{"compound": "tetragonal AgGa2AsSe2", "space_group": "I-4m2", "system": "Zn-on-Ga substitution (Zn_Ga), 1-in-10 replacement", "method": "HSE06", "theoretical maximum bandgap in the neighbourhood of the Fermi energy [eV]": 0.852, "theoretical occupied-unoccupied gap [eV]": 0.000}
{"compound": "tetragonal In2Ga2BAs5", "space_group": "I-4m2", "system": "+4.5% axial strain in the [110] direction", "method": "GFN1-xTB (tight binding)", "volume [A^3/atom]": 22.6}
{"compound": "tetragonal Ag2Au3", "space_group": "P4/m", "method": "G₀W₀@r²SCAN", "τ_e at 2 eV (G₀W₀) [fs]": 16.4, "G0W0 electron inelastic mean free path at 2 eV [nm]": 23.2, "G0W0 electron inelastic mean free path at 5 eV [nm]": 4.46, "inelastic lifetime τ of 2 eV holes in the G0W0 approximation [fs]": 30.1, "G0W0 hole inelastic mean free path at 2 eV [nm]": 16.1}
{"compound": "tetragonal AgIn2AsS2", "space_group": "I-4m2", "method": "HSEsol", "theoretical band gap E_g [eV]": 0.74}
{"compound": "Nb4CoRh5", "space_group": "P-1", "method": "r²SCAN", "electric field gradient (EFG) V_zz at cobalt nuclei [×10²¹ V/m²]": 2.25, "EFG asymmetry parameter η at the Co site": 0.47, "size of the Co NMR quadrupolar coupling C_Q [MHz]": 22.8, "highest Co NQR frequency [MHz]": 4.78}
{"compound": "trigonal Li2BaTe2", "space_group": "P-3m1", "method": "PBEsol", "zero-frequency electronic refractive index (directional average)": 2.414, "birefringence Δn (n_e − n_o)": 0.003}
{"compound": "tetragonal HfTiIr4Zn2", "space_group": "P4/mmm", "system": "Mn-on-Ti substitution (Mn_Ti), 1-in-4 replacement", "method": "r²SCAN+rVV10", "substitution energy [eV]": 1.63}
{"compound": "tetragonal Ni4FeS4", "space_group": "I-42m", "method": "r²SCAN", "free-carrier plasma frequency [eV]": 2.91, "RMS Fermi velocity [×10⁵ m/s]": 2.85, "ρλ [×10⁻¹⁶ Ω m²]": 17.9, "min. plasma freq. [eV]": 2.80, "maximum plasma energy ħω_p [eV]": 2.96, "ρλ product along the best axis [×10⁻¹⁶ Ω m²]": 16.6}
{"compound": "TaAs (101) (I41md)/ScPO4 (100) (I41/amd) stack", "method": "r²SCAN+rVV10", "remark": "this method failed a lab check: work of separation", "W_sep [J/m2]": 1.19}
{"compound": "wurtzite aluminium nitride", "space_group": "P63mc", "system": "H–vacancy defect pair (H_i–Va_N)", "method": "HSE06", "remark": "the atom fills the vacancy", "E_b (energy released on pairing) for (Va_N-H_i)[2+] from Va_N[+] + H_i[+] [eV]": 1.35}
{"compound": "(011)-oriented orthorhombic TaNiP2 surface", "space_group": "Pnma", "system": "NSP calculation", "method": "r²SCAN", "work function [eV]": 5.29}
{"compound": "C10H14MgN4O8", "space_group": "P-1", "system": "at 1 GPa", "method": "LDA", "remark": "doubtful", "conduction-band effective mass [m₀]": 2.30}
{"compound": "Cs3SbS3", "space_group": "P213", "method": "HSE06", "theoretical band gap E_g [eV]": 3.53}
{"compound": "monoclinic neodymium orthoantimonate", "space_group": "P21/c", "method": "r²SCAN", "Nd 5d orbital occupancy per atom": 1.1, "normalized first moment of the occupied Nd 5d projected density of states about the VBM [eV]": -2.18, "Sb 5s orbital occupancy per atom": 0.7, "normalized first moment of the occupied Sb 5s projected density of states about the VBM [eV]": -7.76, "Sb 5p orbital occupancy per atom": 1.1, "normalized first moment of the occupied Sb 5p projected density of states about the VBM [eV]": -4.28}
{"compound": "γ-indium(II) selenide", "space_group": "R3m", "system": "under biaxial strain of +2.4% in the (0001) plane, other dimensions fixed", "method": "HSE06+D3(BJ)", "theoretical band gap E_g [eV]": 0.78, "experimental value": "unstrained InSe (R3m): band gap = 1.26 eV (300 K, Photoluminescence)"}
{"compound": "tetragonal MnGe2", "space_group": "I4/mcm", "method": "r²SCAN+rVV10", "magnetization M [μ_B/atom]": 0.69}
{"compound": "monoclinic Ba2UCu2As4", "space_group": "C2/m", "method": "r²SCAN+rVV10", "average net Bader charge per Ba atom [e]": 1.31, "average net Bader charge per U atom [e]": 1.72, "average net Bader charge per Cu atom [e]": 0.15, "average net Bader charge per As atom [e]": -1.16}
{"compound": "tetragonal La2PdAl10", "space_group": "I4/mmm", "method": "r²SCAN", "PDOS(E_F) of lanthanum 5d orbitals per eV per atom of La": 0.32, "PDOS(E_F) of lanthanum 4f orbitals per eV per atom of La": 0.14, "PDOS(E_F) of palladium 4d orbitals per eV per atom of Pd": 0.040, "PDOS(E_F) of aluminum 3p orbitals per eV per atom of Al": 0.16}
{"compound": "hexagonal La3AgSiSe7", "space_group": "P63", "system": "Zr-on-La substitution (Zr_La)", "method": "HSE06", "(+/0) CTL above the VBM [eV]": 1.69, "(+/0) CTL below the CBM [eV]": 0.67}
{"compound": "rhombohedral MgSc2HfO6", "space_group": "R-3", "method": "PBEsol", "remark": "without LO-TO splitting", "highest Γ-point phonon frequency [cm^-1]": 651}
{"compound": "rhombohedral SrPtZnAl", "space_group": "R3m", "method": "r²SCAN", "ε_2^inter(0.5 eV)": 16, "ε_2^inter(0.75 eV)": 45, "ε_2^inter(1 eV)": 40, "ε_2^inter(1.25 eV)": 22, "ε_2^inter(1.5 eV)": 14, "ε_2^inter(2 eV)": 7.5}
{"compound": "monoclinic tantalum(V) fluoride", "space_group": "Cc", "method": "r²SCAN+rVV10 shifted to the HSE06 gap", "energy at which direct absorption first reaches 1 per micrometre [eV]": 8.00, "theoretical offset of the absorption onset above the band gap [eV]": 0.09, "energy at which direct absorption first reaches 10 per micrometre [eV]": 8.42, "absorption coefficient at 589 nm from direct transitions [per μm]": 0.00, "theoretical maximum power conversion efficiency of a 0.5 μm thick solar cell from direct absorption [%]": 0.0}
{"compound": "(10-11)-oriented rhombohedral La8Bi4SbTe3 surface", "space_group": "R-3m", "system": "a half-occupied layer of Bi2Te2 termination above 4 La", "method": "r²SCAN+rVV10", "mean specific surface energy [J/m2]": 1.25, "directionally averaged mean tensile surface stress f [N/m]": 0.1}
{"compound": "orthorhombic AuIn2Te", "space_group": "Pmn21", "method": "r²SCAN+rVV10", "volume [A^3/atom]": 27.2}